Task: estimate the r2SCAN+rVV10 result for the (001) facet of Zn$_{2}$HgMg$_{2}$Se$_{5}$ [I-4m2] (a half-occupied layer of Hg termination above Se).
Answer: outward shift δz of outer Hg atoms with respect to mid-slab -1.25 angstrom

Task: estimate the r2SCAN meta-GGA result for Ti3SiC [Cmcm].
Answer: ω$_{p}$ (E ∥ a) 5.3 eV, Drude plasma frequency along b 2.6 eV and plasma energy along the c axis 3.1 eV

Task: estimate the r2SCAN+rVV10 result for SnS (tin monosulfide) [P6$_{3}$mc].
Answer: Sn 5s partial density of states at the Fermi level per eV per Sn atom 0.009, Sn 5p partial density of states at the Fermi level per eV per Sn atom 0.015 and S 3p partial density of states at the Fermi level per eV per S atom 0.020

Q: What does DFT (PBEsol) give for Y2IrAuC [P4/mmm]?
A: The volume per atom is 18.7 Å³ per atom.

As measured, Ni on ZrO2 has a work of adhesion of 0.9 J/m² (liquid metal).
Task: estimate the r2SCAN+rVV10 result for tetragonal zirconia-structured ZrO$_{2}$ (001) with a Ni (111) overlayer (remark: this method failed a lab check: a work of adhesion's change between two substrates).
Answer: interface separation energy 1.44 J/m^2, effective work of adhesion min(W$_{sep}$, 2γ_metal) 1.44 J/m^2 and contact angle θ 115 °

Task: estimate the HSE06 hybrid DFT result for an O vacancy (V$_\text{O}$) in TaLaBa$_{2}$O$_{6}$ [P2$_{1}$/c] (site 4e at 0.2 0.0 0.27) (remark: further charges may be stable).
Answer: double donor level (2+/1+) above E$_{v}$ 3.58 eV, double donor level (2+/1+) below E$_{c}$ 1.52 eV, donor level (1+/0) above E$_{v}$ 4.40 eV and donor level (1+/0) below E$_{c}$ 0.69 eV

Task: estimate the DFT (PBEsol) result for AuYBa$_{2}$O$_{6}$ [Fm-3m].
Answer: ε(0) 20.5

Q: What does r2SCAN+U give for NiKAsO$_{4}$ [R-3]?
A: The average QTAIM charge of K is 0.87 e, the average QTAIM charge of Ni is 1.39 e, the average QTAIM charge of As is 2.78 e and the average QTAIM charge of O is -1.26 e.

When CoMg (Fd-3m) is measured, the volume is 15.57 Å³/atom (diffraction).
Task: estimate the DFT-LDA result for CoMg [Pm-3m].
Answer: volume per atom 12.9 Å³ per atom

Task: estimate the r2SCAN+rVV10 result for CeHCl$_{5}$ [C2/c].
Answer: volume per atom 26.2 Å³ per atom

Task: estimate the r2SCAN meta-GGA result for CaPtZnGa2 [Imm2].
Answer: ε$_{2}$^inter(3 eV) 7.9 and ε$_{2}$^inter(5 eV) 6.3

Q: What does r2SCAN meta-GGA give for InMo$_{2}$Ti$_{3}$ [P4/mmm]?
A: The reflectivity at 450 nm is 52 %, the reflectivity at 550 nm is 52 %, the reflectivity at 633 nm is 55 % and the reflectivity at 650 nm is 55 %.

In the lab, SrP2O6 (amorphous) shows a density of 3.15 g/cm³ (melt-quenched glass).
Q: What does r2SCAN meta-GGA give for SrP2O6 [C2/c]?
A: The energy above the convex hull is 22 meV per atom, the cohesive energy of the solid is 5.56 eV per atom and the crystallographic density D$_{x}$ is 3.16 g/cc.

Q: What does MVS give for RuNiSmGe$_{2}$ [I-4m2] (at 1.5 GPa)?
A: The total magnetic moment per atom is 1.16 Bohr magnetons per atom.

Task: estimate the DFT (PBEsol) result for V$_{3}$GeN [Cmcm].
Answer: shear elastic modulus 91 GPa and elastic modulus (E) 239 GPa

Q: What does HSE06 hybrid DFT give for the (100) facet of Sn$_{2}$Zn$_{2}$SbAs$_{3}$ [C2] (a half-occupied layer of As termination above ZnSn, from the bulk band edges)?
A: The valence band maximum below the vacuum level is 5.02 eV.

Task: estimate the GAM result for CdMg$_{2}$BN$_{3}$ [P6$_{3}$/mmc].
Answer: lowest Γ-point phonon frequency excluding acoustic modes (imaginary reported as negative) 72.77 1/cm

Task: estimate the r2SCAN meta-GGA result for AlGa$_{3}$Ti$_{6}$ [P2$_{1}$/m].
Answer: Ti 3d partial density of states at the Fermi level per eV per Ti atom 0.70, Ga 4s partial density of states at the Fermi level per eV per Ga atom 0.007, Ga 4p partial density of states at the Fermi level per eV per Ga atom 0.12 and Al 3p partial density of states at the Fermi level per eV per Al atom 0.052

Q: What does HSE06 hybrid DFT give for BiKCl$_{4}$ [C2/c]?
A: The calculated electronic band gap is 4.84 eV.

Q: What does derived from first-order quasi-harmonic phonons in HSE06 (with r2SCAN's k-mesh correction) give for orthorhombic-I zirconia [Pbca]?
A: The thermal expansion mismatch (HSE06 mean α$_{L}$ over 300–1000 K vs. 5 × 10⁻⁶/K) is 1.7 ×10⁻⁶ K⁻¹.

Q: What does r2SCAN meta-GGA give for Pt$_{9}$YSr$_{2}$ [R-3m]?
A: The volume-specific absorption cross-section σ$_{abs}$/V of a small sphere in H₂O (400–700 nm) is 16 μm²/μm³ and the volume-specific absorption cross-section σ$_{abs}$/V of a small sphere in H₂O (700–1350 nm) is 4.3 μm²/μm³.

Q: What does r2SCAN + spin-orbit coupling give for FeSrTeO$_{6}$ [P-31c]?
A: The spin magnetization μ₀M is 0.38 T.

Task: estimate the r2SCAN + spin-orbit coupling result for LiSr2(CN2)Br3 [Fd-3m].
Answer: r2SCAN gap with SOC 4.69 eV

Q: What does r2SCAN with HSE06 band edges give for a C atom occupying a Ge lattice site (C$_\text{Ge}$) in Ba$_{2}$Ge [Pnma] (in the growth that favours it most) (remark: further charges may be stable)?
A: The E$_{form}$ (E$_{F}$ at midgap) is 2.01 eV.